DFT results

| Compound | Symmetry | Case | Functional | Calculated energy band gap [eV] | experiment |
|---|---|---|---|---|---|
| Cs₃FrBr₄ | Cmmm | - | B1WC | 5.43 | - |
| Cs2LiNpCl6 | Fm-3m | - | r²SCAN+U | 2.77 | - |
| MnCoCa₂Si₂O₁₀ | P-1 | - | hybrid DFT (HSE06) | 1.96 | - |
| AuPd₄Fe₃ | Pmma | - | DFT (r2SCAN) | 0.00 | - |
| Sb₂S₂Se | R-3m | at 3 GPa | HSE06+D3(BJ) | 0.40 | Sb2S2Se (alloy, Pnma): band gap 1.42 eV (film, optical transmission) |
| Mn₂Ti₇ | C2/m | - | DFT (r2SCAN) | 0.00 | - |
| Hf2OBr5 | I4/mmm | - | hybrid DFT (HSE06) | 0.00 | - |
| Pd2CuGa | P4/mmm | - | DFT (r2SCAN) | 0.00 | - |
| Sr₂BaO₃ | Cmcm | - | hybrid DFT (HSE06) | 4.16 | - |
| FrAgPS3 | C2/m | - | r²SCAN+rVV10 | 2.36 | - |
| SnSeTe | P1 | on the lattice of GeSeTe | HSE06+D3(BJ) | 0.70 | - |
| orthorhombic SiS₂ | - | - | HSE06+D3 | 3.75 | - |